Formula & Space group & Functional & Theoretical electronic band gap [eV] & experiment \\
\hline
rhombohedral CdZnSeS & R3m, rhombohedral & HSE06 & 1.63 & Cd0.5Zn0.5S0.5Se0.5 (wurtzite, P63mc): band gap 2.45 eV (film, 300 K, optical transmission) \\